Calculated properties

PET-OMAD-S (machine-learned potential) gives chalcopyrite GaP0.5As0.5 a softest optical mode frequency at q = 0 (negative if unstable) of 77.35 cm-1, an α_V/3 (300 K) of 3.939 ppm/K, a Grüneisen coefficient at a temperature of 300 K of 0.475, an isobaric heat capacity C_p at T = 300 K of 45.36 J/(mol K) and an entropy S at T = 298.15 K of 60.94 J/(mol K). When GaP0.5As0.5 (alloy, F-43m) is measured, the linear thermal expansion coefficient is 5.91 10⁻⁶/K (lattice constant measurements).
PET-OMAD-S (machine-learned potential) predicts that KYS2 in R-3m has a softest optical mode frequency at q = 0 (negative if unstable) of 102.5 cm-1, an α_V/3 (300 K) of 16.39 ppm/K, an in-plane (⊥ c) coefficient of linear thermal expansion at 300 K of 15.12 ppm/K, a linear thermal expansion coefficient parallel to the c axis at 300 K of 18.94 ppm/K, a Grüneisen coefficient at a temperature of 300 K of 1.397 and an isobaric heat capacity C_p at T = 300 K of 95.48 J/(mol K).
GGA-PBEsol predicts that AlB2-type HfB2 in P6/mmm has a softest optical mode frequency at q = 0 (negative if unstable) of 450.8 cm-1, an α_V/3 (300 K) of 4.687 ppm/K, an in-plane (⊥ c) coefficient of linear thermal expansion at 300 K of 3.953 ppm/K, a linear thermal expansion coefficient parallel to the c axis at 300 K of 6.154 ppm/K, a Grüneisen coefficient at a temperature of 300 K of 1.358 and an isobaric heat capacity C_p at T = 300 K of 48.39 J/(mol K). Measurements on it find a linear thermal expansion coefficient of 6.3 10⁻⁶/K (hexagonal), a linear thermal expansion coefficient of 5.2 10⁻⁶/K (in the basal plane, 300 K, high-temperature X-ray powder diffraction), a linear thermal expansion coefficient of 6.81 10⁻⁶/K (along c, 300 to 1000 K, X-ray diffraction) and a heat capacity of 49.44 J/(mol K) (295.76 K, zone-refined sample).
GGA-PBEsol gives half-Heusler YNiSb a softest optical mode frequency at q = 0 (negative if unstable) of 172.8 cm-1, an α_V/3 (300 K) of 10.59 ppm/K, a Grüneisen coefficient at a temperature of 300 K of 1.675, an isobaric heat capacity C_p at T = 300 K of 72.39 J/(mol K) and an entropy S at T = 298.15 K of 102.12 J/(mol K).
PET-OMAD-S (machine-learned potential) predicts that rhombohedral germanium monotelluride (GeTe) has a softest optical mode frequency at q = 0 (negative if unstable) of 76.54 cm-1, an α_V/3 (300 K) of 11.94 ppm/K, an in-plane (⊥ c) coefficient of linear thermal expansion at 300 K of 18.96 ppm/K, a linear thermal expansion coefficient parallel to the c axis at 300 K of -2.108 ppm/K, a Grüneisen coefficient at a temperature of 300 K of 0.895 and an isobaric heat capacity C_p at T = 300 K of 49.22 J/(mol K). As measured, GeTe (R3m) has a linear thermal expansion coefficient of 23 10⁻⁶/K (298 K) and a heat capacity of 52 J/(mol K).
GGA-PBEsol gives ordered AlP0.5Sb0.5 in P-4m2 a softest optical mode frequency at q = 0 (negative if unstable) of 91.88 cm-1, an α_V/3 (300 K) of 3.535 ppm/K, a Grüneisen coefficient at a temperature of 300 K of 0.480, an isobaric heat capacity C_p at T = 300 K of 43.86 J/(mol K) and an entropy S at T = 298.15 K of 55.00 J/(mol K).
GGA-PBEsol predicts that InGaAlAs3 in Imm2 has a softest optical mode frequency at q = 0 (negative if unstable) of 56.27 cm-1, an α_V/3 (300 K) of 4.447 ppm/K, a Grüneisen coefficient at a temperature of 300 K of 0.556, an isobaric heat capacity C_p at T = 300 K of 138.72 J/(mol K) and an entropy S at T = 298.15 K of 202.14 J/(mol K).
PET-OMAD-S (machine-learned potential) predicts that L12 ZrAl3 in Pm-3m has a softest optical mode frequency at q = 0 (negative if unstable) of 205.1 cm-1, an α_V/3 (300 K) of 14.43 ppm/K, a Grüneisen coefficient at a temperature of 300 K of 1.865, an isobaric heat capacity C_p at T = 300 K of 92.24 J/(mol K) and an entropy S at T = 298.15 K of 104.00 J/(mol K). As measured, ZrAl3 (tetragonal, I4/mmm) has a linear thermal expansion coefficient of 12.1 10⁻⁶/K.
GGA-PBEsol gives CaF2 in Fm-3m a softest optical mode frequency at q = 0 (negative if unstable) of 254.1 cm-1, an α_V/3 (300 K) of 18.48 ppm/K, a Grüneisen coefficient at a temperature of 300 K of 1.786, an isobaric heat capacity C_p at T = 300 K of 67.59 J/(mol K) and an entropy S at T = 298.15 K of 69.15 J/(mol K). As measured, CaF2 (Fm-3m) has a linear thermal expansion coefficient of 18.85 10⁻⁶/K (cubic, single crystal, 300 K), a Grüneisen parameter of 1.7 (fluorite), a heat capacity of 67.03 J/(mol K) and a standard entropy of 68.5 J/(mol K) (298 K).
PET-OMAD-S (machine-learned potential) gives IrO2 in P42/mnm a softest optical mode frequency at q = 0 (negative if unstable) of 170.1 cm-1, an α_V/3 (300 K) of 2.450 ppm/K, a Grüneisen coefficient at a temperature of 300 K of 0.758, an isobaric heat capacity C_p at T = 300 K of 51.90 J/(mol K) and an entropy S at T = 298.15 K of 49.50 J/(mol K). As measured, it has a linear thermal expansion coefficient of 3.8 10⁻⁶/K (in the basal plane, 300 K), a heat capacity of 57.3 J/(mol K) (298 K) and a standard entropy of 51 J/(mol K) (tetragonal, 298 K).
GGA-PBEsol predicts that LiGa in Fd-3m has a softest optical mode frequency at q = 0 (negative if unstable) of 173.5 cm-1, an α_V/3 (300 K) of 26.89 ppm/K, a Grüneisen coefficient at a temperature of 300 K of 1.512, an isobaric heat capacity C_p at T = 300 K of 46.50 J/(mol K) and an entropy S at T = 298.15 K of 57.12 J/(mol K).
PET-OMAD-S (machine-learned potential) gives InGaAlSb3 in Imm2 a softest optical mode frequency at q = 0 (negative if unstable) of 43.49 cm-1, an α_V/3 (300 K) of 3.857 ppm/K, a Grüneisen coefficient at a temperature of 300 K of 0.418, an isobaric heat capacity C_p at T = 300 K of 141.96 J/(mol K) and an entropy S at T = 298.15 K of 236.52 J/(mol K).